First-principles data

## Sr5Ga9 (Cmcm)
DFT-r2SCAN results
states at the Fermi level per eV per atom of its element (Sr 4d): 0.20
states at the Fermi level per eV per atom of its element (Ga 4s): 0.022
states at the Fermi level per eV per atom of its element (Ga 4p): 0.20

## AlCl4 (C2/m)
DFT-HSE06 results
calculated least direct gap: 4.11 eV
calculated band gap with spin-orbit coupling: 4.10 eV

## MgAgGa (Pnma)
DFT-r2SCAN results
bulk modulus: 70 GPa

## InZr2SiS2 (P-3m1)
DFT-r2SCAN results
energy of formation: -1.10 eV per atom

## Zr33.33O66.67 glass, Co interstitial, mean over sites
DFT-HSE06 results
remark: this method failed its lab check; a learned potential made the glass
transition level above valence band (+3/+2): 1.35 eV
transition level below conduction band (+3/+2): 3.85 eV
transition level above valence band (+2/+1): 3.43 eV
transition level below conduction band (+2/+1): 1.78 eV

## Sc6GeP2Se3 (C2/m)
DFT-r2SCAN results
states at the Fermi level: 0.34 per eV per atom

## SrNb2O6 (P2_1/c), Ti replacing Nb, site 4e at 0.48 0.03 0.36
r2SCAN with HSE06 band edges results
unpaired electrons (charge +2): 1
unpaired electrons (charge +1): 0.00
unpaired electrons (charge -1): 0.00

## MoSeS (P-3m1), missing Se atom
r2SCAN+rVV10 with HSE06 band edges results
zero phonon line (hole capture at charge -1): 0.78 eV
relaxation energy (hole capture at charge -1): 0.08 eV
emission peak if radiative (hole capture at charge -1): 0.70 eV
emission width at 300 K (hole capture at charge -1): 0.15 eV

## CS2 (Pnma), at 1 GPa
r2SCAN+D3(BJ) results
remark: without LO-TO splitting
top optical phonon: 1570 cm⁻¹
measured: CS2 (Cmce) at ambient pressure: highest zone-centre phonon 1530 cm⁻¹ (ATR infrared)

## LaIrIn2Te (P4/mmm)
r2SCAN+rVV10 results
mean Bader basin volume (La): 23.8 Å³
mean Bader basin volume (Ir): 25.8 Å³
mean Bader basin volume (In): 24.1 Å³
mean Bader basin volume (Te): 45.7 Å³

## Ir2FeGa (I4/mmm)
DFT-r2SCAN results
interband ε2 (3 eV): 23
interband ε2 (5 eV): 8.7

## GeS2 (P41212)
PET-MAD-S 1.6 (machine-learned potential) results
lowest optical phonon at the zone centre (negative if imaginary): 48.75 cm⁻¹